CuP10 [P-1, no. 2]; HSE06+SOC; intrinsic σ/τ at 900 K 0.00042 ×10¹⁸ per Ω m s
Cu3Mg4Fe3Sb2O15 [P-62m, no. 189]; r2SCAN+U; crystal density 4.97 g/cm^3; signed distance to the hull of all other phases (positive above) 24 meV per atom
CaB12Cl12 [C2/c, no. 15]; r2SCAN+rVV10; formation energy per atom -1.05 eV/atom
FeVO4 [Imma, no. 74], neutral vacant iron site, relative to the pure elements, supercell of 24 atoms; hybrid DFT (HSE06) (remark: doubtful: it includes the strain energy of another functional's geometry); formation enthalpy 10.28 eV
V4FeRu [P4/mmm, no. 123]; DFT (r2SCAN); average spin moment per Fe atom including induced moments 1.97 Bohr magnetons
ThIrSi3 [I4mm, no. 107]; DFT (r2SCAN); plasma energy ħω_p 3.8 eV; RMS Fermi speed 0.52 ×10⁶ m/s; Allen–Dynes logarithmically averaged phonon energy 17 meV; α²F(ω)/ω-weighted RMS phonon energy 24 meV; EPC constant λ × second moment of the phonon energy ⟨ω²⟩ 310 meV²; phonon energy at which the cumulative electron-phonon coupling λ(ω) reaches half its total 17 meV
Pd3PtAu6 [P2_1/m, no. 11]; DFT (r2SCAN); ρλ along the worst axis 12.6 ×10⁻¹⁶ Ω m²
YPtGe2 [Immm]; HSE06+SOC; Sc (undoped, 300 K) -4 μV/K; Sc (undoped, 600 K) -3 μV/K; Sc (undoped, 900 K) 0 μV/K
skutterudite Ge3Ir2S3, vacant germanium site, Wyckoff position 18f (0.02, 0.18, 0.34), at the chemical potential limit most favorable to the defect; r2SCAN with HSE06 band edges; E_f(q = +1, EF = E_VBM) 3.35 eV; E_f(q = 0, EF = E_VBM) 2.90 eV; E_f(q = -1, EF = E_VBM) 3.14 eV; E_f(q = -2, EF = E_VBM) 3.80 eV; E_f(q = -3, EF = E_VBM) 5.06 eV; E_f(q = -4, EF = E_VBM) 6.68 eV
(110) LiMgAs surface [F-43m, no. 216]; the study of adsorption in HSE06 (starting from r2SCAN's structures); CO adsorption energy (HSE06) -0.30 eV
Ca2Co3O8 [P6_3mc, no. 186]; r2SCAN+U; average Bader charge of Ca 1.59 e; average Bader charge of Co 1.67 e; average Bader charge of O -1.02 e
SrSb4Te6I2 [C222_1, no. 20]; DFT (r2SCAN); V/N 39.5 Å³/atom
GaN covered by a-Si0.6Pr0.4O1.8; dielectric-dependent PBE0 (remark: a learned potential made the glass; 4f levels left out); computed band gap of the dielectric 7.193 eV
LaAuSn [F-43m]; DFT (r2SCAN); formation energy relative to the convex hull 0.0 meV per atom; cohesive energy of the solid 4.49 eV/atom; crystal density 8.93 g/cm^3; DFT+SOC formation energy -0.971 eV/atom
Ba2PdAuAl4 [Amm2, no. 38]; DFT (r2SCAN); L* (CIELAB colour) 72; CIELAB red-green coordinate a* 3; colour coordinate b* 3; chroma (C*ab) 5
Rb2AgBrF3 [Amm2, no. 38]; DFT (r2SCAN); average Bader charge of Rb 0.90 e; average Bader charge of Ag 0.95 e; average Bader charge of Br -0.50 e; average Bader charge of F -0.75 e
ScCo4Ru [F-43m]; DFT (r2SCAN); net spin moment 1.34 μB/atom
ThMgSn [I4/mmm]; DFT (r2SCAN); ρλ along the worst axis 54.4 ×10⁻¹⁶ Ω m²
K7NbAs4 [Pmn21], neutral K vacancy (9-fold site), 24-atom cell; DD-RSH-CAM (remark: doubtful: the k-mesh, or the interpolation on it, may be too coarse); computed largest eigenvalue gap in the neighborhood of the Fermi level 1.197 eV; vs experiment: undoped K7NbAs4 (Pmn21): band gap = 1.8 eV
Pt4Zn [I4/m, no. 87]; DFT (r2SCAN); average Bader charge of Pt -0.19 e; average Bader charge of Zn 0.77 e
K2Ni2CrSe4 [C2/m]; DFT (r2SCAN); net spin moment 0.00 μB/atom
AlRe3O12 [R3, no. 146]; r2SCANh (remark: without LO-TO splitting); ω_max(Γ) 1067 cm⁻¹
BaSrZnAs2 [Cmc2_1, no. 36]; r2SCAN+rVV10; K/μ 1.69; speed of sound (longitudinal) 3.96 km/s; transverse wave speed cT 2.28 km/s; mean sound velocity vm 2.53 km/s; T_Debye 247 K; minimum phonon thermal conductivity 0.51 W m⁻¹ K⁻¹
YRu2Zn2C [P4/mmm, no. 123]; DFT (r2SCAN) (remark: metallic, and in good metals electrons carry most of the heat); K/μ 1.92; speed of sound (longitudinal) 6.03 km/s; transverse wave speed cT 3.34 km/s; mean sound velocity vm 3.72 km/s; T_Debye 450 K; minimum phonon thermal conductivity 1.2 W m⁻¹ K⁻¹
La3Bi5O12 [I-43m, no. 217]; DFT (r2SCAN) (remark: signs depend on the cell's orientation); 41 component of the linear electro-optic tensor r -2.84 pm/V
MgZr4C3 [R-3m, no. 166]; DFT (r2SCAN); formation energy per atom -0.80 eV/atom
In2SnS [I-42d, no. 122], temp. 300 K; r2SCAN+rVV10; wavenumber below which modes carry 50% of the heat in a polycrystal with 100 nm grains 37 cm⁻¹; wavenumber below which modes carry 90% of the heat in a polycrystal with 100 nm grains 107 cm⁻¹
Sc2Cu5Zn12 [R-3m]; DFT (r2SCAN); distance between the nearest copper and zinc atoms 2.48 Å; smallest copper–copper separation d_min 2.55 Å; distance between the nearest scandium and copper atoms 2.92 Å
Sr2LuAsO6 [C2/m, no. 12]; DFT (r2SCAN); average As-site bond length (6 nearest neighbors) 1.842 Å
Mg2Y3CrS8 [R-3m], neutral S vacancy (next to 1 Mg and 3 Y), 28-atom cell; r2SCAN+rVV10; net spin magnetisation per cell 6 Bohr magnetons; highest spin magnetic moment among all atomic sites 2.962 Bohr magnetons
Ba2AuTe2F2 [P-4m2]; r2SCAN+rVV10; incompressibility 50 GPa
Co2AgAl3 [P3m1, no. 156]; EAM (force field); incompressibility 97 GPa